Calculated properties

Task: estimate the r2SCAN meta-GGA result for La₂GeO₄(CO₃) (space group No. 2).
Answer: rms displacement at 298 K (C, a) 0.084 Å, rms displacement at 298 K (C, b) 0.078 Å, rms displacement at 298 K (C, c) 0.085 Å, rms displacement at 298 K (O, a) 0.098 Å, rms displacement at 298 K (O, b) 0.099 Å and rms displacement at 298 K (O, c) 0.104 Å

Q: What does r2SCAN meta-GGA give for MgIr₄Ga₃ (space group No. 123)?
A: The resistivity times mean free path along worst axis is 19.2 ×10⁻¹⁶ Ω m².

Task: estimate the r2SCAN meta-GGA result for La3GaCrS7 (space group P63).
Answer: field gradient Vzz (La) 11.2 ×10²¹ V/m², field gradient's asymmetry (La) 0.77, quadrupole coupling size (La) 56.0 MHz, highest NQR line (La) 11.3 MHz, field gradient Vzz (Ga) -1.33 ×10²¹ V/m² and field gradient's asymmetry (Ga) 0.00

Q: What does r2SCAN+U give for CaNiF4 (space group I4/mcm)?
A: The other spins edge below the valence band top is 0.32 eV and the other spins edge above the conduction band bottom is 1.79 eV.

Task: estimate the PET-OMat-S (machine-learned potential) result for Au₂Zn₃Cu₃ (space group No. 59) (2/2 SL).
Answer: bulk modulus 116 GPa

Task: estimate the rVV10 result for 1T-stannic selenide (+3% [112̄0] uniaxial strain).
Answer: volume 27 Å³ per atom
Experiment gives unstrained SnSe2 (P-3m1) a volume of 25.64 Å³/atom (diffraction).

Task: estimate the r2SCAN meta-GGA result for Y₆Sn₂ON (space group No. 225).
Answer: shear modulus 48.8 GPa, Young's modulus 125 GPa, Poisson ratio 0.28, density 6.11 g/cm³, hydrostatic bulk modulus 92.5 GPa and universal anisotropy index 0.00

Task: estimate the r2SCAN shifted to the HSE06 gap result for Cs2Ba2NpO6 (space group C2/m).
Answer: onset of direct absorption at 1 per μm 5.14 eV, calculated onset above band gap 0.95 eV, onset of direct absorption at 10 per μm 5.30 eV, direct absorption at 589 nm 0.00 per μm and efficiency of an ideal solar cell 0.5 μm thick by direct absorption 0.0 %

Q: What does r2SCAN meta-GGA give for La₅Ir₂In (space group No. 140)?
A: The plasma frequency is 2.41 eV, the rms Fermi velocity is 2.58 ×10⁵ m/s, the resistivity times mean free path is 24.6 ×10⁻¹⁶ Ω m², the lowest plasma frequency is 1.90 eV, the highest plasma frequency is 2.62 eV and the resistivity times mean free path along best axis is 21.2 ×10⁻¹⁶ Ω m².

Task: estimate the r2SCAN meta-GGA result for BaTcO₃ (space group No. 221).
Answer: volume 13 Å³ per atom

Q: What does r2SCAN meta-GGA give for Mn₄GaC₂As (space group No. 187) (remark: metallic, and in good metals electrons carry most of the heat)?
A: The bulk over shear modulus is 1.67, the longitudinal sound speed is 6.30 km/s, the transverse sound speed is 3.64 km/s, the mean sound speed is 4.04 km/s, the Debye temperature is 534 K and the minimum lattice thermal conductivity is 1.5 W/(m K).

Q: What does r2SCAN with HSE06's opening give for amorphous SiO2/largely crystalline HfO2 with an oxide layer of 50% Be and 50% Ga (remark: a learned potential made the glass)?
A: The calculated slab gap is 4.886 eV.

Q: What does r2SCAN meta-GGA give for vanthoffite Na₆Mg(SO₄)₄?
A: The isochoric specific heat at 298 K is 0.847 J/(g K).

Task: estimate the PET-OMAD-S (machine-learned potential) result for a neutral Zn-on-vanadium antisite defect (Zn_{V}) in V₂Ir₃Zn (space group No. 123) (relative to the pure elements, supercell of 24 atoms).
Answer: formation energy 0.8 eV

Q: What does r2SCAN meta-GGA give for beta-sodium ferrite?
A: The Neel temperature is 923 K, the mean field temperature is 1440 K, the Curie Weiss temperature is -1360 K, the magnon bandwidth is 163 meV and the fastest magnon speed is 49 km/s.
When NaFeO2 (Pna21) is measured, the Néel temperature is 723 K (β, weak ferromagnetism sets in at same temperature).

Task: estimate the r2SCAN meta-GGA result for Ti₃AgN (space group No. 63).
Answer: states at the Fermi level per eV per atom of its element (Ti 3d) 1.10, states at the Fermi level per eV per atom of its element (Ag 4d) 0.13 and states at the Fermi level per eV per atom of its element (N 2p) 0.043

Task: estimate the r2SCAN+rVV10 result for Ag4PbCl6 (space group Cm).
Answer: energy above hull 67 meV/atom, cohesive energy 2.97 eV/atom, density 5.54 g/cm³ and formation energy with spin-orbit coupling -0.790 eV/atom

Q: What does r2SCAN meta-GGA give for Sn₃Si₆C (space group No. 44) (P = 1 GPa)?
A: The lattice constant a is 3.891 Å, the lattice constant b is 3.915 Å, the lattice constant c is 28.26 Å, the density is 4.141 g/cm³, the mean distance to the nearest neighbour is 2.335 Å and the shortest distance from Sn to its first shell of neighbours is 2.293 Å.

Task: estimate the r2SCAN+rVV10 result for GdHI₂ (space group No. 194).
Answer: exfoliation energy 13.9 meV/Å²

Q: What does TASK give for YbFCl (space group No. 129) (P = 6 GPa)?
A: The onset of strong absorption (10 per μm) is 9.457 eV, the reflectance at 589 nm is 6.873 %, the refractive index at 589 nm is 1.711, the extinction coefficient at 589 nm is 0.000, the refractive index at 193 nm is 1.867 and the extinction coefficient at 193 nm is 0.000.

Task: estimate the r2SCAN+rVV10 result for Ba₂MnZrSe₅ (space group No. 36) (evaluated at temperature T = 600 K).
Answer: lattice thermal conductivity (a) 1.1 W/(m K), lattice thermal conductivity (b) 0.51 W/(m K) and lattice thermal conductivity (c) 0.54 W/(m K)

Q: What does r2SCAN meta-GGA give for CaAg2V4O12 (space group P4/nbm) (at 600 K)?
A: The lattice thermal conductivity within one 100 nm grain (a) is 1.2 W/(m K), the lattice thermal conductivity within one 100 nm grain (b) is 1.2 W/(m K) and the lattice thermal conductivity within one 100 nm grain (c) is 1.1 W/(m K).

Q: What does r2SCAN+rVV10 give for trigonal iron thiogallate?
A: The net magnetic moment is 0.0 μB per atom.

Task: estimate the r2SCAN+U result for CoGa(BO₃)₂ (space group No. 148) (evaluated at temperature T = 300 K).
Answer: lattice thermal conductivity within one 100 nm grain (a) 16 W/(m K), lattice thermal conductivity within one 100 nm grain (b) 16 W/(m K) and lattice thermal conductivity within one 100 nm grain (c) 13 W/(m K)

Task: estimate the r2SCAN meta-GGA result for orthorhombic CaHfO3 (space group Pnma).
Answer: quadrupole coupling size (Hf) 427 MHz and highest NQR line (Hf) 88.8 MHz

Q: What does r2SCAN+rVV10 give for InRhBr₆ (space group No. 5)?
A: The nearest neighbours (Rh–Br) is 2.49 Å and the nearest neighbours (In–Br) is 2.67 Å.

Q: What does r2SCAN+U+rVV10 give for FePdCl₆ (space group No. 15)?
A: The energy above hull is 10 meV/atom and the density is 3.39 g/cm³.

Task: estimate the HSE06 hybrid DFT result for a Ca-on-Ge antisite defect (Ca_{Ge}) in orthorhombic CaGe₂O₅ (Wyckoff position 4h (0.11, 0.65, 0.5)) (remark: further charges may be stable).
Answer: transition level above valence band (0/-1) 1.55 eV, transition level below conduction band (0/-1) 3.32 eV, transition level above valence band (-1/-2) 1.97 eV and transition level below conduction band (-1/-2) 2.91 eV

Q: What does PET-OMat-S (machine-learned potential) give for Ga₅P₄As (space group No. 160)?
A: The elastic constant C44 is 42.44 GPa, the Poisson's ratio (Hill average) is 0.232, the Vickers hardness (empirical estimate) is 7.121 GPa, the longitudinal speed of sound in a polycrystal is 5.640 km/s, the transverse speed of sound in a polycrystal is 3.334 km/s and the elastic Debye temperature is 395.9 K.

Q: What does r2SCAN+SOC give for the (110) surface of LaYRhCu (space group F-43m) (9.9 Å film)?
A: The surface energy is 0.9 J/m².

Q: What does HSE06 hybrid DFT give for La₂AtBr₅ (space group No. 6)?
A: The calculated band gap is 3.9 eV.

Task: estimate the r2SCAN meta-GGA result for CoPtP₄ (space group No. 14).
Answer: calculated band gap 0.0 eV